First-principles data

Calculations on Sc3GaN4 (I4/mmm) with PBEsol yield a frequency of the lowest Γ-point optical mode (negative values denote imaginary frequencies) of 92.63 cm-1, an isotropically averaged linear thermal expansion coefficient (TEC) at 300 K of 11.68 ppm/°C, a basal-plane linear expansion coefficient α_⊥ at 300 K of 13.05 ppm/°C, a c-axis coefficient of thermal expansion (CTE) at 300 K of 8.947 ppm/°C, a heat-capacity-weighted average of the mode Grüneisen parameters at 300 K of 2.488 and a molar heat capacity at constant pressure and 300 K of 159.20 J/(mol K).
With PET-OMAD-S (machine-learned potential), we obtain for wurtzite magnesium telluride (MgTe) a frequency of the lowest Γ-point optical mode (negative values denote imaginary frequencies) of 35.44 cm-1, an isotropically averaged linear thermal expansion coefficient (TEC) at 300 K of 1.045 ppm/°C, a basal-plane linear expansion coefficient α_⊥ at 300 K of 0.921 ppm/°C, a c-axis coefficient of thermal expansion (CTE) at 300 K of 1.292 ppm/°C, a heat-capacity-weighted average of the mode Grüneisen parameters at 300 K of 0.097 and a molar heat capacity at constant pressure and 300 K of 47.00 J/(mol K).
Calculations on Pt2Al3 (P-3m1) with PET-OMAD-S (machine-learned potential) yield a frequency of the lowest Γ-point optical mode (negative values denote imaginary frequencies) of 111.5 cm-1, an isotropically averaged linear thermal expansion coefficient (TEC) at 300 K of 10.26 ppm/°C, a heat-capacity-weighted average of the mode Grüneisen parameters at 300 K of 1.969, a molar heat capacity at constant pressure and 300 K of 115.05 J/(mol K) and a standard entropy at 298.15 K of 147.55 J/(mol K).
With PET-OMAD-S (machine-learned potential), we obtain for tetragonal Al₃PAs₂ (I4̄m2) a frequency of the lowest Γ-point optical mode (negative values denote imaginary frequencies) of 83.04 cm-1, an isotropically averaged linear thermal expansion coefficient (TEC) at 300 K of 3.708 ppm/°C, a heat-capacity-weighted average of the mode Grüneisen parameters at 300 K of 0.490, a molar heat capacity at constant pressure and 300 K of 130.50 J/(mol K) and a standard entropy at 298.15 K of 156.54 J/(mol K).
Calculations on CuAu-type In₀.₅Ga₀.₅P with PBEsol yield a frequency of the lowest Γ-point optical mode (negative values denote imaginary frequencies) of 78.23 cm-1, an isotropically averaged linear thermal expansion coefficient (TEC) at 300 K of 4.743 ppm/°C, a heat-capacity-weighted average of the mode Grüneisen parameters at 300 K of 0.648, a molar heat capacity at constant pressure and 300 K of 44.68 J/(mol K) and a standard entropy at 298.15 K of 59.02 J/(mol K).
In the lab, BeO (P63mc) shows a linear thermal expansion coefficient of 9 10⁻⁶/K (wurtzite, ceramic), a linear thermal expansion coefficient of 8.5 10⁻⁶/K (hexagonal, single crystal, in the basal plane, 293 to 1073 K), a linear thermal expansion coefficient of 6.3 10⁻⁶/K (along c, 301 to 525 K), a Grüneisen parameter of 1.19 (298 K) and a heat capacity of 25.76 J/(mol K) (300 K). With PBE, we obtain for wurtzite BeO (P63mc) a frequency of the lowest Γ-point optical mode (negative values denote imaginary frequencies) of 325.1 cm-1, an isotropically averaged linear thermal expansion coefficient (TEC) at 300 K of 4.809 ppm/°C, a basal-plane linear expansion coefficient α_⊥ at 300 K of 4.975 ppm/°C, a c-axis coefficient of thermal expansion (CTE) at 300 K of 4.479 ppm/°C, a heat-capacity-weighted average of the mode Grüneisen parameters at 300 K of 0.983 and a molar heat capacity at constant pressure and 300 K of 26.32 J/(mol K).
Measurements on Hf (P63/mmc) find a linear thermal expansion coefficient of 6 10⁻⁶/K (hcp, 273 to 373 K), a Grüneisen parameter of 0.98, a heat capacity of 6.15 cal/(mol K) (hcp, 298.15 K) and a standard entropy of 43.6 J/(mol K) (298.15 K, evaluated compilation). Calculations on α-hafnium metal (Hf) with PBEsol yield a frequency of the lowest Γ-point optical mode (negative values denote imaginary frequencies) of 78.46 cm-1, an isotropically averaged linear thermal expansion coefficient (TEC) at 300 K of 6.426 ppm/°C, a heat-capacity-weighted average of the mode Grüneisen parameters at 300 K of 1.150, a molar heat capacity at constant pressure and 300 K of 25.18 J/(mol K) and a standard entropy at 298.15 K of 44.97 J/(mol K).
In experiments on In2S3 (I41/amd), the heat capacity is 118 J/(mol K) (298.15 K, evaluated compilation) and the standard entropy is 163.6 J/(mol K) (298.15 K). In experiments on In2S3 (tetragonal beta, ordered-vacancy defect spinel, I41/amd), the linear thermal expansion coefficient is 6.7 10⁻⁶/K (along c, 309 to 704 K, temperature-dependent synchrotron powder XRD). With PET-OMAD-S (machine-learned potential), we obtain for monoclinic In₂S₃ (diindium trisulfide) (Cc) a frequency of the lowest Γ-point optical mode (negative values denote imaginary frequencies) of 47.12 cm-1, an isotropically averaged linear thermal expansion coefficient (TEC) at 300 K of 8.354 ppm/°C, a heat-capacity-weighted average of the mode Grüneisen parameters at 300 K of 0.334, a molar heat capacity at constant pressure and 300 K of 114.95 J/(mol K) and a standard entropy at 298.15 K of 168.10 J/(mol K).
Calculations on trigonal CSi₇ (P3m1) with PBEsol yield a frequency of the lowest Γ-point optical mode (negative values denote imaginary frequencies) of 77.80 cm-1 and a molar heat capacity at constant pressure and 300 K of 156.16 J/(mol K).
Calculations on rhombohedral ordered AlSb₀.₅P₀.₅ (R3̄m) with PET-OMAD-S (machine-learned potential) yield a frequency of the lowest Γ-point optical mode (negative values denote imaginary frequencies) of 108.3 cm-1, an isotropically averaged linear thermal expansion coefficient (TEC) at 300 K of 20.63 ppm/°C, a basal-plane linear expansion coefficient α_⊥ at 300 K of -7.363 ppm/°C, a c-axis coefficient of thermal expansion (CTE) at 300 K of 76.63 ppm/°C, a heat-capacity-weighted average of the mode Grüneisen parameters at 300 K of 2.452 and a molar heat capacity at constant pressure and 300 K of 48.54 J/(mol K).
Measurements on Tc (P63/mmc) find a linear thermal expansion coefficient of 8.06 10⁻⁶/K (hcp), a linear thermal expansion coefficient of 7.06 10⁻⁶/K (hcp, along c) and a heat capacity of 25 J/(mol K) (298.15 K). Calculations on hcp Tc (P63/mmc) with PET-OMAD-S (machine-learned potential) yield a frequency of the lowest Γ-point optical mode (negative values denote imaginary frequencies) of 129.4 cm-1, an isotropically averaged linear thermal expansion coefficient (TEC) at 300 K of 8.313 ppm/°C, a basal-plane linear expansion coefficient α_⊥ at 300 K of 8.948 ppm/°C, a c-axis coefficient of thermal expansion (CTE) at 300 K of 7.042 ppm/°C, a heat-capacity-weighted average of the mode Grüneisen parameters at 300 K of 2.453 and a molar heat capacity at constant pressure and 300 K of 24.07 J/(mol K).
Measurements on V3Si (Pm-3n) find a linear thermal expansion coefficient of 7.5 10⁻⁶/K (single crystal, 295 K), a heat capacity of 91.4 J/(mol K) (298.15 K) and a standard entropy of 101.46 J/(mol K) (298 K). With PET-OMAD-S (machine-learned potential), we obtain for A15 V3Si (Pm-3n) a frequency of the lowest Γ-point optical mode (negative values denote imaginary frequencies) of 187.4 cm-1, an isotropically averaged linear thermal expansion coefficient (TEC) at 300 K of 8.451 ppm/°C, a heat-capacity-weighted average of the mode Grüneisen parameters at 300 K of 1.626, a molar heat capacity at constant pressure and 300 K of 89.72 J/(mol K) and a standard entropy at 298.15 K of 94.00 J/(mol K).
When BaCl2 (Pnma) is measured, the heat capacity is 75.14 J/(mol K) and the standard entropy is 123.7 J/(mol K) (298.15 K, evaluated compilation). Calculations on cubic barium dichloride (BaCl2) (Fm3̄m) with PET-OMAD-S (machine-learned potential) yield a frequency of the lowest Γ-point optical mode (negative values denote imaginary frequencies) of 122.8 cm-1, an isotropically averaged linear thermal expansion coefficient (TEC) at 300 K of 30.94 ppm/°C, a heat-capacity-weighted average of the mode Grüneisen parameters at 300 K of 2.345, a molar heat capacity at constant pressure and 300 K of 77.46 J/(mol K) and a standard entropy at 298.15 K of 128.07 J/(mol K).
With PET-OMAD-S (machine-learned potential), we obtain for full-Heusler HfNi2Sn (Fm-3m) a frequency of the lowest Γ-point optical mode (negative values denote imaginary frequencies) of 116.2 cm-1, an isotropically averaged linear thermal expansion coefficient (TEC) at 300 K of 14.65 ppm/°C, a heat-capacity-weighted average of the mode Grüneisen parameters at 300 K of 2.546, a molar heat capacity at constant pressure and 300 K of 99.68 J/(mol K) and a standard entropy at 298.15 K of 158.44 J/(mol K).
With PET-OMAD-S (machine-learned potential), we obtain for cubic perovskite caesium cadmium fluoride (CsCdF3) a frequency of the lowest Γ-point optical mode (negative values denote imaginary frequencies) of 74.05 cm-1, an isotropically averaged linear thermal expansion coefficient (TEC) at 300 K of 15.38 ppm/°C, a heat-capacity-weighted average of the mode Grüneisen parameters at 300 K of 1.310, a molar heat capacity at constant pressure and 300 K of 118.35 J/(mol K) and a standard entropy at 298.15 K of 184.85 J/(mol K).
With PBEsol, we obtain for NbSb2 (C2/m) a frequency of the lowest Γ-point optical mode (negative values denote imaginary frequencies) of 94.26 cm-1, an isotropically averaged linear thermal expansion coefficient (TEC) at 300 K of 7.714 ppm/°C, a heat-capacity-weighted average of the mode Grüneisen parameters at 300 K of 1.392, a molar heat capacity at constant pressure and 300 K of 72.21 J/(mol K) and a standard entropy at 298.15 K of 103.02 J/(mol K).
With PBEsol, we obtain for cubic double perovskite caesium silver indium bromide (Cs2AgInBr6) a frequency of the lowest Γ-point optical mode (negative values denote imaginary frequencies) of 11.57 cm-1, an isotropically averaged linear thermal expansion coefficient (TEC) at 300 K of 25.96 ppm/°C, a heat-capacity-weighted average of the mode Grüneisen parameters at 300 K of 1.787, a molar heat capacity at constant pressure and 300 K of 256.1 J/(mol K) and a standard entropy at 298.15 K of 554.4 J/(mol K).
With PET-OMAD-S (machine-learned potential), we obtain for trigonal ordered Sc₀.₅Ga₀.₅N (P3m1) a frequency of the lowest Γ-point optical mode (negative values denote imaginary frequencies) of 142.6 cm-1, an isotropically averaged linear thermal expansion coefficient (TEC) at 300 K of 3.619 ppm/°C, a heat-capacity-weighted average of the mode Grüneisen parameters at 300 K of 0.695, a molar heat capacity at constant pressure and 300 K of 37.04 J/(mol K) and a standard entropy at 298.15 K of 35.18 J/(mol K).
Calculations on trigonal GaAlBP₃ (P3m1) with PET-OMAD-S (machine-learned potential) yield a frequency of the lowest Γ-point optical mode (negative values denote imaginary frequencies) of 79.58 cm-1, an isotropically averaged linear thermal expansion coefficient (TEC) at 300 K of 3.823 ppm/°C, a basal-plane linear expansion coefficient α_⊥ at 300 K of 4.019 ppm/°C, a c-axis coefficient of thermal expansion (CTE) at 300 K of 3.431 ppm/°C, a heat-capacity-weighted average of the mode Grüneisen parameters at 300 K of 0.576 and a molar heat capacity at constant pressure and 300 K of 119.70 J/(mol K).
In experiments on Li2S (Fm-3m), the standard entropy is 61 J/(mol K) (298 K). With PBEsol, we obtain for antifluorite Li2S (Fm-3m) a frequency of the lowest Γ-point optical mode (negative values denote imaginary frequencies) of 335.0 cm-1, an isotropically averaged linear thermal expansion coefficient (TEC) at 300 K of 22.17 ppm/°C, a heat-capacity-weighted average of the mode Grüneisen parameters at 300 K of 1.222, a molar heat capacity at constant pressure and 300 K of 63.96 J/(mol K) and a standard entropy at 298.15 K of 59.25 J/(mol K).
As measured, ZrCoSb (F-43m) has a linear thermal expansion coefficient of 8.8 10⁻⁶/K (polycrystal, 96% dense, 300 to 1073 K, push-rod dilatometer). Calculations on half-Heusler ZrCoSb with PBEsol yield a frequency of the lowest Γ-point optical mode (negative values denote imaginary frequencies) of 207.9 cm-1, an isotropically averaged linear thermal expansion coefficient (TEC) at 300 K of 7.546 ppm/°C, a heat-capacity-weighted average of the mode Grüneisen parameters at 300 K of 1.605, a molar heat capacity at constant pressure and 300 K of 70.44 J/(mol K) and a standard entropy at 298.15 K of 89.40 J/(mol K).
Calculations on L12 LuAl₃ with PET-OMAD-S (machine-learned potential) yield a frequency of the lowest Γ-point optical mode (negative values denote imaginary frequencies) of 152.0 cm-1, an isotropically averaged linear thermal expansion coefficient (TEC) at 300 K of 25.53 ppm/°C, a heat-capacity-weighted average of the mode Grüneisen parameters at 300 K of 2.345, a molar heat capacity at constant pressure and 300 K of 96.96 J/(mol K) and a standard entropy at 298.15 K of 118.84 J/(mol K).
With PBEsol, we obtain for NaYS2 (R-3m) (at 2 GPa) a frequency of the lowest Γ-point optical mode (negative values denote imaginary frequencies) of 142.9 cm-1, an isotropically averaged linear thermal expansion coefficient (TEC) at 300 K of 13.97 ppm/°C, a heat-capacity-weighted average of the mode Grüneisen parameters at 300 K of 1.318, a molar heat capacity at constant pressure and 300 K of 93.60 J/(mol K) and a standard entropy at 298.15 K of 116.20 J/(mol K).
Experimentally, NaHF2 (R-3m) has a heat capacity of 75 J/(mol K) (298.15 K, evaluated compilation). With PBEsol, we obtain for rhombohedral NaHF₂ (sodium acid fluoride) (R3̄m) a frequency of the lowest Γ-point optical mode (negative values denote imaginary frequencies) of 154.8 cm-1, an isotropically averaged linear thermal expansion coefficient (TEC) at 300 K of 29.77 ppm/°C, a basal-plane linear expansion coefficient α_⊥ at 300 K of 42.53 ppm/°C, a c-axis coefficient of thermal expansion (CTE) at 300 K of 4.249 ppm/°C, a heat-capacity-weighted average of the mode Grüneisen parameters at 300 K of 1.184 and a molar heat capacity at constant pressure and 300 K of 70.56 J/(mol K).